Computed values

When TaCsOBr₄ [C2] is calculated with LDA (remark: doubtful: it includes the strain energy of another functional's geometry), the ΔEf is -1.88 eV atom⁻¹.

Measurements on Nb2LaRb2O7Cl (P4/mmm) find a volume of 17.33 Å³/atom (diffraction). We ran PBE0 on Nb₂LaRb₂O₇Cl [P4/mmm] and found that its volume is 17.5 Å^3/atom.

When Sr6La2Al5Ta3O24 [R-3m] is calculated with r2SCAN, the average net Bader charge per Sr atom is 1.62 e, the average net Bader charge per La atom is 2.15 e, the average net Bader charge per Al atom is 2.60 e, the average net Bader charge per Ta atom is 2.98 e and the average net Bader charge per O atom is -1.50 e.

When SrMgGa2 [Pnma] is calculated with r2SCAN, the ħω_p is 3.07 eV, the Fermi-surface rms average of vF is 4.77 ×10⁵ m/s, the ρλ is 26.2 ×10⁻¹⁶ Ω m², the ωp,min is 2.31 eV, the maximum plasma frequency is 3.75 eV and the ρλ product along the best axis is 17.8 ×10⁻¹⁶ Ω m².

When Ir₃MnCa₂Si₄ [P-4m2] is calculated with r2SCAN, the computed band-gap energy is 0.00 eV.

When melt-quenched amorphous Si₀.₆₇Al₀.₃₃O₁.₈₃ is calculated with r2SCAN+rVV10 (remark: a learned potential made the glass), the phonon heat capacity Cv(500 K) in the harmonic approximation is 0.983 J/g·K and the phonon heat capacity Cv(600 K) in the harmonic approximation is 1.05 J/g·K.

When In₂Pd₂Sr [Pnma] is calculated with r2SCAN, the ħω_p is 3.95 eV, the Fermi-surface rms average of vF is 5.41 ×10⁵ m/s, the ρλ is 18.3 ×10⁻¹⁶ Ω m², the ωp,min is 2.84 eV, the maximum plasma frequency is 5.24 eV and the ρλ product along the best axis is 10.5 ×10⁻¹⁶ Ω m².

We ran r2SCAN on ZnNi₂Si [P4/mmm] and found that its elastic tensor component C11 is 243 GPa, its elastic tensor component C12 is 165 GPa, its elastic tensor component C13 is 150 GPa, its elastic tensor component C33 is 214 GPa, its elastic tensor component C44 is 106 GPa and its elastic tensor component C66 is 95.8 GPa.

When ZnMgBa [P-62m] is calculated with r2SCAN, the incompressibility is 25 GPa.

When Sc5Ge3S [P63/mcm] is calculated with r2SCAN, the elastic tensor component C11 is 218 GPa, the elastic tensor component C12 is 50.9 GPa, the elastic tensor component C13 is 44.4 GPa, the elastic tensor component C33 is 147 GPa and the elastic tensor component C44 is 59.7 GPa.

When ZrCl₃ [P6₃/mcm] is calculated with r2SCAN+rVV10, the visible transmittance T_vis at a film thickness of 10 nm is 98 %, the spectral width of the indefinite-permittivity range is 2.06 eV and the absorptive part ε2 of the interband dielectric function averaged from 800 to 2500 nm is 0.18.

We ran Eliashberg theory (on r2SCAN's linear response, with PBEsol's spin-orbit correction) on SnZr₃C [Cmcm] and found that its linear specific heat coefficient γel (r2SCAN, incl. any SOC correction) is 7.27 mJ/(mol K²), its anisotropic Eliashberg Tc (r2SCAN, with any spin-orbit correction) is 0.0 K, its total EPC strength is 0.34, its isotropic Eliashberg Tc is 0.0 K, its product λ⟨ω²⟩ of EPC constant and mean square phonon frequency in r2SCAN, with any SOC correction is 258 meV² and its logarithmic moment ω_log of the Eliashberg spectral function at the r2SCAN level, after any spin-orbit correction is 19.3 meV.

We ran r2SCAN+rVV10 on BiCdNa [P6₃mc] and found that its volume is 27.5 Å^3/atom.

We ran r2SCAN+rVV10 on C18H14FN3O2S2 [P-1] and found that its average net Bader charge per C atom is 0.24 e, its average net Bader charge per H atom is 0.08 e, its average net Bader charge per O atom is -1.19 e, its average net Bader charge per N atom is -0.93 e, its average net Bader charge per S atom is 0.19 e and its average net Bader charge per F atom is -0.70 e.

When Tl₃Ce₅ [I4/mcm] is calculated with r2SCAN, the magnetic moment is 0.83 μ_B/atom.

We ran r2SCAN on ScZr3Nb [P-1] and found that its real part of the dielectric function at 633 nm is -3.3 and its imaginary part of the relative permittivity at 633 nm is 23.